DFT results

compound	space group	system	theory	result	experimental value
GaRb<sub>5</sub>Cl<sub>6</sub>	C2/m, monoclinic	-	r2SCAN+rVV10	ΔH<sub>f</sub> -2.01 eV atom⁻¹	-
LaIrIn2	Cmcm	-	DFT (r2SCAN)	d<sub>NN</sub>(Ir–In) 2.83 Å; d<sub>NN</sub>(La–Ir) 2.86 Å	-
TaBa<sub>2</sub>RbO<sub>5</sub>	Immm, orthorhombic	ε<sub>biax</sub> = +1.6% in the (010) plane	r2SCAN+D3(BJ)	lowest Γ-point phonon frequency excluding acoustic modes (imaginary reported as negative) -45.89 cm⁻¹; mean electronic dielectric constant ε<sub>∞</sub> 3.854; long-wavelength refractive index n<sub>∞</sub> averaged over polarisation directions 1.963	-
Sn<sub>4</sub>ZnIr<sub>3</sub>La<sub>2</sub>	P-4m2, tetragonal	-	DFT (r2SCAN)	mean net atomic charge of La from Bader analysis 1.62 e; mean net atomic charge of Ir from Bader analysis -1.48 e; mean net atomic charge of Zn from Bader analysis 0.03 e; mean net atomic charge of Sn from Bader analysis 0.29 e	-
CuY<sub>2</sub>S<sub>4</sub>	P2<sub>1</sub>/m, monoclinic	-	DFT (r2SCAN)	Y 4d projected DOS at the Fermi level (states/eV per Y atom) 0.012; Cu 3d projected DOS at the Fermi level (states/eV per Cu atom) 0.077; S 3p projected DOS at the Fermi level (states/eV per S atom) 0.099	-
InNb3O9	P21	-	DFT (r2SCAN)	mean Bader basin volume V<sub>Bader</sub> of In 11.9 Å^3; mean Bader basin volume V<sub>Bader</sub> of Nb 9.1 Å^3; mean Bader basin volume V<sub>Bader</sub> of O 13.2 Å^3	-
SnLa<sub>6</sub>Ge<sub>2</sub>Te<sub>3</sub>	C2/m, monoclinic	-	r2SCAN+rVV10	D(E<sub>F</sub>) 0.11 per eV per atom	-
NbReSi	Ima2	-	DFT (r2SCAN)	absorptive part of the interband relative permittivity at 0.5 eV 62; absorptive part of the interband relative permittivity at 0.75 eV 42; absorptive part of the interband relative permittivity at 1 eV 26; absorptive part of the interband relative permittivity at 1.25 eV 24; absorptive part of the interband relative permittivity at 1.5 eV 26; absorptive part of the interband relative permittivity at 2 eV 30	-
sodium triniobate (NaNb<sub>3</sub>O<sub>8</sub>)	Ibam, orthorhombic	holes	r2SCAN+SOC	thermopower at 900 K for a doping level of 1e+18 cm⁻³ 786 μV K⁻¹; thermopower at 900 K for a doping level of 1e+19 cm⁻³ 588 μV K⁻¹; thermopower at 900 K for a doping level of 1e+20 cm⁻³ 390 μV K⁻¹; thermopower at 900 K for a doping level of 1e+21 cm⁻³ 191 μV K⁻¹	-
L10 FePt	P4/mmm	-	DFT (LDA)	DOS within ~0.2 eV of E<sub>F</sub> 0.769 states/eV per atom; mean carrier speed at the Fermi energy 4.448 10⁵ m/s; DOS spin polarization near E<sub>F</sub> -13.41 %; largest on-site spin moment 2.699 μ_B	ordered moment 2.8 μB (for Fe, by neutron diffraction, on a bulk sample)
In<sub>3</sub>AgLa	C2/m, monoclinic	-	DFT (r2SCAN)	ε<sub>1</sub> at 633 nm -9.9; imaginary part of the dielectric constant at a wavelength of 633 nm 28	-
Cu<sub>3</sub>Pt<sub>2</sub>Ni<sub>3</sub>	R-3m, rhombohedral	-	DFT (r2SCAN)	site magnetic moment (max.) 0.78 μ_B; μ<sub>0M</sub> 0.31 T; abs(P(E<sub>F</sub>)) 53 %; energetic preference for ferromagnetism over the lowest-lying alternative ordering 10 meV per magnetic atom	-
GaB	P-1, triclinic	-	DFT (r2SCAN)	volume per atom 13.4 Å^3/atom	-
AlPd<sub>6</sub>Hf	P4/mmm, tetragonal	-	DFT (r2SCAN)	bulk modulus K 187 GPa	-
CuCsClBr	Cmcm, orthorhombic	-	BEEF-vdW	reciprocal of the direction-averaged inverse hole effective mass 4.095 m0	-
ZnHoCsTe<sub>3</sub>	Cmcm, orthorhombic	point defect Er<sub>Ho</sub>, at the chemical potential limit most favorable to the defect	r2SCAN+rVV10 with HSE06 band edges	formation energy E<sub>f</sub> of the defect with charge 0 for a Fermi level at the top of the valence band -0.01 eV	-